Computed values

Crystal & Symmetry & System & Theory & Remark & Result & experimental value \\
\hline
α-GeTe & - & +2.4% (0001) biaxial strain & DFT-PBEsol & - & volume per atom 26.8 Å³ per atom & unstrained GeTe (Fm-3m): volume 27.27 Å³/atom (diffraction) \\
HfO2: polar orthorhombic HfO2 with 1 Si, 1 Y and 1 H added, and 2 Hf removed, structure 9f6673 & - & - & DFT-r2SCAN & - & relative energy (starting structure = 0) -0.46 eV & - \\
BInN$_{2}$ & P-4m2 & under uniaxial strain of +1.5% in the [110] direction, other dimensions fixed & DFT (LDA) & - & frequency of the lowest Γ-point optical mode (negative values denote imaginary frequencies) 252.3 cm-1 & - \\
MgZn3O4 & P3m1 & +2% biaxial strain in the (0001) plane, other dimensions held & DFT-PBEsol & doubtful & low-frequency dielectric constant 9.7 & - \\
Ca2Nb2O7 & Cc & - & DFT-r2SCAN & - & calculated direct gap E$_{g}$^dir 3.51 eV & - \\
AgAlNiTi & P4mm & - & MACE-MPA-0 (machine-learned potential) & - & heat of formation -0.29 eV atom⁻¹ & - \\
F$_{4}$Hg$_{2}$Sn & I4/mmm & - & DFT-r2SCAN & - & calculated bandgap energy 0.00 eV & - \\
B$_{2}$LiNb$_{2}$ & P4/mbm & - & PBEsol with the coupling to phonons & - & γ 8.85 mJ/(mol K²) & - \\